Simulation summary

compound	symmetry	system	method	result	observed
Ga<sub>3</sub>ZnAu<sub>4</sub>La<sub>2</sub>	No. 21	Zr<sub>La</sub>, substitution level 1/6	MACE-MPA-0 (machine-learned potential)	ΔE<sub>sub</sub> 2.1 eV	-
Cu<sub>2</sub>CaO<sub>4</sub>	No. 53	-	r²SCAN	root-mean-square displacement of Ca along one axis at 0 K 0.048 Å; root-mean-square displacement of Cu along one axis at 0 K 0.039 Å; root-mean-square displacement of O along one axis at 0 K 0.056 Å	-
AuNi<sub>4</sub>N	No. 15	-	r²SCAN	average volume of nickel atoms by Bader partitioning 10.4 Å3; average volume of gold atoms by Bader partitioning 17.6 Å3; average volume of nitrogen atoms by Bader partitioning 7.6 Å3	-
NbMg<sub>2</sub>N<sub>2</sub>	No. 164	-	r²SCAN+rVV10	shear modulus μ 71 GPa; Young modulus 181 GPa	-
double perovskite strontium nickel tungstate	No. 87	-	r²SCAN+U	Néel point 35 K; mean-field transition temperature T<sub>MF</sub> 48 K; paramagnetic Curie–Weiss temperature -54 K; magnon energy bandwidth 13 meV; largest spin-wave velocity 9.2 km/s	Néel temperature = 54 K (B-site ordered perovskite), Curie-Weiss temperature = -175 K
ZnSrLiNaAs<sub>2</sub>	No. 156	-	r²SCAN+rVV10	volume per atom 21 Å3/atom	-
RuCa<sub>3</sub>	No. 62	-	r²SCAN	resistivity–mean free path product along the worst axis 51.8 ×10⁻¹⁶ Ω m²	-
Pt<sub>4</sub>Pd<sub>5</sub>Fe<sub>4</sub>	No. 87	-	r²SCAN	K<sub>0</sub> 204 GPa	-
MnMo<sub>2</sub>Hf	No. 216	-	r²SCAN	theoretical bandgap energy 0.0 eV	-
GaMgAs	No. 5	-	r²SCAN	electron density-of-states effective mass 0.55 mₑ; effective density of states for electrons at T = 300 K 1e+19 cm⁻³; energy difference between the first and second conduction bands 0.42 eV; effective hole mass 0.29 mₑ; valence-band density-of-states effective mass 0.66 mₑ; hole effective density of states (Nv) at 300 K 1.3e+19 cm⁻³	-
KHSi2O5	Pnma	-	r²SCAN	zz component of the K electric-field-gradient tensor in its principal axis system 1.97 ×10²¹ V/m²; η<sub>Q</sub>(K) 0.96; absolute value of the nuclear quadrupole coupling constant of potassium 2.87 MHz; highest zero-field quadrupole resonance frequency of the K nuclei 1.64 MHz; zz component of the H electric-field-gradient tensor in its principal axis system 0.38 ×10²¹ V/m²; η<sub>Q</sub>(H) 0.49	-
Ti6Rh7Ga16	Fm-3m	-	r²SCAN	zz component of the Ti electric-field-gradient tensor in its principal axis system 4.10 ×10²¹ V/m²; η<sub>Q</sub>(Ti) 0.00; absolute value of the nuclear quadrupole coupling constant of titanium 24.5 MHz; highest zero-field quadrupole resonance frequency of the Ti nuclei 5.25 MHz	-